Computed values

tetragonal BaMn2Sn2 (space group I4/mmm) / r²SCAN / free-carrier plasma frequency: 0.75 eV / RMS Fermi velocity: 2.18 ×10⁵ m/s / interconnect figure of merit ρλ: 202 ×10⁻¹⁶ Ω m² / minimum plasma frequency: 0.65 eV / ωp,max: 0.79 eV / resistivity–mean free path product along the best axis: 181 ×10⁻¹⁶ Ω m²
β-Ga2O3 (space group C2/m), complex formed by germanium on the gallium site and sulfur on the oxygen site / PBE0 / association energy (Ge_Ga^1+ + S_O^2+ ⇌ (Ge_Ga–S_O)^3+, energy cost of separating the pair): -0.99 eV / association energy (Ge_Ga^1+ + S_O^0 ⇌ (Ge_Ga–S_O)^1+, energy cost of separating the pair): -0.15 eV
rhombohedral MoNiO4 (space group R-3), (0001) slab / r2SCAN+U+rVV10 / surface IP: 8.81 eV
Sc2V2C3 (space group C2/m) / r²SCAN / D_calc: 4.40 g/cm3 / decomposition energy (negative if stable): -10 meV/atom / atomization energy per atom: 6.41 eV/atom / density of states at the Fermi level: 0.52 per eV per atom
monoclinic GeS8Sn3 (space group C2) / r²SCAN / D_calc: 3.413 g/cm3 / ⟨dNN⟩: 2.331 Å / lattice parameter a: 8.327 Å / unit cell dimension b: 9.587 Å / cell parameter along the c axis: 8.352 Å / β (conventional cell): 90.02 degrees
In14WN16 (space group Pmn21), (110) surface / r²SCAN / specific surface energy: 1.39 J m-2
monoclinic ClO4SeY (space group C2/m) / HSE / calculated bandgap energy: 4.62 eV
cubic AgCu4Sb (space group F-43m) / r²SCAN / Cu 3d orbital occupancy per atom: 9.8 / centre of gravity of the occupied Cu 3d states with respect to the Fermi energy: -2.91 eV / Ag 4d orbital occupancy per atom: 9.9 / centre of gravity of the occupied Ag 4d states with respect to the Fermi energy: -5.01 eV / Sb 5s orbital occupancy per atom: 1.8 / centre of gravity of the occupied Sb 5s states with respect to the Fermi energy: -9.51 eV
monoclinic AuCoSe4 (space group P2/m) / r²SCAN / interband ε2 at 0.5 eV: 0.01 / interband ε2 at 0.75 eV: 0.80 / interband ε2 at 1 eV: 7.5 / interband ε2 at 1.25 eV: 18 / interband ε2 at 1.5 eV: 22 / interband ε2 at 2 eV: 21
tetragonal As4CdMgSn2 (space group I-4), (001) slab, top layer a half-occupied layer of As, then MgSn, from the bulk band edges / r2SCAN+rVV10 / surface IP: 5.26 eV
tetragonal AsIn2P (space group P-4m2), indium vacancy, at the allowed chemical potentials that minimize its formation energy / r2SCAN+rVV10 with HSE06 band edges (remark: further charges may be stable) / formation energy at the VBM for charge state +1: 1.94 eV / formation energy at the VBM for charge state -1: 4.00 eV / formation energy at the VBM for charge state -2: 4.41 eV / formation energy at the VBM for charge state -3: 5.12 eV
rhombohedral Ca3MgSc3Se8 (space group R-3m) / r²SCAN / spectral reflectance R(λ) at 450 nm: 26 % / spectral reflectance R(λ) at 550 nm: 21 % / spectral reflectance R(λ) at 633 nm: 18 % / spectral reflectance R(λ) at 650 nm: 18 %
Li3Pa3VSe8 (space group R-3m) / r²SCAN / magnitude of the Pa spin magnetic moment with spin-orbit coupling: 1.05 Bohr magnetons / magnitude of the V spin magnetic moment with spin-orbit coupling: 2.42 Bohr magnetons / total spin magnetic moment with spin-orbit coupling: 6.81 μB per formula unit
orthorhombic AuClF2 (space group Pnna) / r2SCAN+rVV10 / chlorine electric field gradient (Vzz): -27.1 ×10²¹ V/m² / asymmetry parameter of the electric field gradient at Cl: 0.53 / magnitude of the Cl quadrupole coupling constant: 53.5 MHz / highest NQR transition frequency for Cl: 28.0 MHz / fluorine electric field gradient (Vzz): 25.0 ×10²¹ V/m² / asymmetry parameter of the electric field gradient at F: 0.07
dhcp Co / r²SCAN / D_calc: 9.16 g/cm3 / decomposition energy (negative if stable): 23 meV/atom / atomization energy per atom: 4.71 eV/atom / density of states at the Fermi level: 0.63 per eV per atom [measured: Co (hcp, P63/mmc): density = 8.862 g/cm³, cohesive energy = 4.39 eV per atom]
FeB-type CuLa / r²SCAN / high-frequency edge of the phonon DOS: 159 1/cm / average phonon frequency ⟨ω⟩: 97 1/cm / θD (from mean phonon frequency): 187 K / largest phonon band gap: 0 1/cm / zero-point energy (ZPE): 18.1 meV/atom / gravimetric heat capacity at constant volume (298 K): 0.241 J/g·K
monoclinic I3Sc2 (space group C2/m), neutral scandium vacancy (4-fold site), 30-atom simulation cell / r2SCAN+D3(BJ) / maximum spin magnetic moment on a single atom: 0.355 Bohr magnetons
orthorhombic Eu2N8Si5 (space group Pmn21) / r2SCAN shifted to the HSE06 gap / calculated offset of the absorption onset above the band gap: 0.06 eV / optical absorption edge at 10 μm⁻¹ (direct transitions only): 2.84 eV / optical absorption coefficient for vertical transitions at a wavelength of 589 nm: 0.00 per μm / ideal solar conversion efficiency of a 0.5 micron thick PV cell without phonon-assisted absorption: 11.2 %
Mn2Fe3Ni5 (space group P2/m), neutral Mn-on-Ni antisite (site 3 of 3), 30-atom cell, from the pure elements / SOGGA11 (remark: doubtful: it includes the strain energy of another functional's geometry) / defect formation enthalpy ΔHf: -0.14 eV
triclinic Ag5Cl8Rb (space group P-1) / r2SCAN+rVV10 / calculated bandgap energy: 0.09 eV
L11 AuCu / HSE / V/N: 15.1 Å3/atom [measured: AuCu (P4/mmm): volume = 14.39 Å³/atom (diffraction)]
V2O3 (space group C2/c) / r2SCAN+U and HSE06 / static dielectric constant ε0: 14.3
monoclinic As2La6SSe3 (space group C2/m) / r2SCAN+rVV10 / C46: -12.1 GPa
corundum Al2O3 (space group R-3c), migration of the iron interstitial, +3 charge state, unpaired electrons: 1 / HSE (remark: 1 of the search's elastic bands or relaxations gave no result, which could hide a lower path; If the spin changes on the way, to 3 unpaired electrons, the barrier in r2SCAN in the smaller cell could be as low as 3.35 eV; If the spin changes on the way, to 5 unpaired electrons, the barrier in r2SCAN could be as low as 2.87 eV; In HSE06 the form with 5 unpaired electrons is 0.38 eV lower, and its own barrier is 2.80 eV) / migration energy (Em) parallel to [0 0 1]: 3.62 eV